Calculated properties

AM05 run on Ti2ZnN (P63/mmc) finished: density of states within about 0.4 eV of the Fermi level = 0.549 states/eV per atom
optB86b-vdW run on Ti3S (Cmcm, No. 63), phosphorus-on-sulfur substitution, 1 in 6 finished: density of states within about 0.4 eV of the Fermi level = 0.851 states/eV per atom
WC run on Ni3Cu3Al2 (P3m1) finished: density of states within about 0.4 eV of the Fermi level = 0.793 states/eV per atom, spin polarisation near the Fermi level = -34.02 %, largest spin moment on one atom = 0.613 μB
SG4 run on ordered YGa1.5Al1.5 (R-3m, No. 166), neutral yttrium on the gallium site, 32-atom cell finished: density of states within about 0.4 eV of the Fermi level = 0.382 states/eV per atom
DFT (r2SCAN) run on NiPdGe (P4/nmm, No. 129), silver-on-germanium substitution, 1 in 8 finished: density of states within about 0.4 eV of the Fermi level = 0.333 states/eV per atom
PBEsol+SOC run on Ni4Co4RuCu (P2/m, No. 10) finished: density of states within about 0.4 eV of the Fermi level = 1.256 states/eV per atom, largest spin moment on one atom = 1.653 μB, largest orbital moment on one atom, in size = 0.073 μB
AM05 run on AlB2-type MgB2 (P6/mmm, No. 191) finished: density of states within about 0.4 eV of the Fermi level = 0.227 states/eV per atom, Drude plasma energy (mean over directions) = 7.158 eV, Drude plasma energy (in the basal plane) = 7.299 eV, Drude plasma energy (along c) = 6.868 eV, resistivity times mean free path, ρλ (mean over directions) = 8.896 10⁻¹⁶ Ω m², resistivity times mean free path, ρλ (in the basal plane) = 8.265 10⁻¹⁶ Ω m² [observed: plasma energy = 6.3 eV (in the basal plane, 295 K, ellipsometry and reflectivity), plasma energy = 6.3 eV (roughly, along c, from the spectral weight below 1.7 eV, at room temperature, by ellipsometry and reflectivity, on a single crystal)]
DFT (LDA) run on Nb2Zr2C3 (R-3m, No. 166) finished: density of states within about 0.4 eV of the Fermi level = 0.538 states/eV per atom